Simulation summary

SrPb3Te4 (Cmmm, No. 65) / PET-OMat-S (machine-learned potential) (remark: without LO-TO splitting) / highest Γ-point phonon frequency 116 cm^-1
In5AlAs2Sb4 (P3m1), +2% biaxial strain in the (0001) plane, other dimensions held / MACE-MPA-0 (machine-learned potential) (remark: without LO-TO splitting) / highest Γ-point phonon frequency 291 cm^-1
rock-salt TiC (Fm-3m, No. 225) / optB88-vdW (remark: without LO-TO splitting) / highest Γ-point phonon frequency 507 cm^-1
Ni2PdF6 (P-31m) / r²SCAN+U (remark: without LO-TO splitting) / highest Γ-point phonon frequency 490 cm^-1
Na2YInO4 (P2/m, No. 10) / vdW-DF2 (remark: without LO-TO splitting) / highest Γ-point phonon frequency 489 cm^-1
galena (PbS) (Fm-3m, No. 225), +1.5% shear strain between [110] and [001] / LDA (remark: without LO-TO splitting) / highest Γ-point phonon frequency 81 cm^-1; vs experiment: unstrained PbS (Fm-3m): highest zone-centre phonon 65 cm⁻¹ (at 300 K)
Nb2VZn (P4/mmm, No. 123) / PET-OMat-S (machine-learned potential) (remark: without LO-TO splitting) / highest Γ-point phonon frequency 269 cm^-1
CoAs2O6 (P-31m, No. 162) / r2SCAN (remark: not the ground state; without LO-TO splitting) / highest Γ-point phonon frequency 733 cm^-1
V5WFe4 (P4/mmm) / rVV10 (remark: without LO-TO splitting) / highest Γ-point phonon frequency 320 cm^-1
La2Cr2O3Se2 (I4/mmm, No. 139), on the lattice of La2Cr2O3S2 / r2SCAN (remark: without LO-TO splitting) / highest Γ-point phonon frequency 482 cm^-1
Ca2Rh3Sb (R-3m, No. 166) / PET-OMAD-S (machine-learned potential) (remark: without LO-TO splitting) / highest Γ-point phonon frequency 277 cm^-1
Ti6C2N (P42/mnm, No. 136) / r2SCAN (remark: without LO-TO splitting) / highest Γ-point phonon frequency 691 cm^-1
TiTa2Nb3 (P4/mmm, No. 123), on the lattice of TiTa2Mo3 / HSE06 (remark: without LO-TO splitting) / highest Γ-point phonon frequency 232 cm^-1
Fe5CoNi6 (Immm, No. 71) / PET-OMat-S (machine-learned potential) (remark: without LO-TO splitting) / highest Γ-point phonon frequency 282 cm^-1
ScGaAl2N4 (P4mm) / PET-MAD-S 1.6 (machine-learned potential) (remark: without LO-TO splitting) / highest Γ-point phonon frequency 778 cm^-1
MgIrF6 (R-3) / SevenNet-0 (machine-learned potential) (remark: without LO-TO splitting) / highest Γ-point phonon frequency 613 cm^-1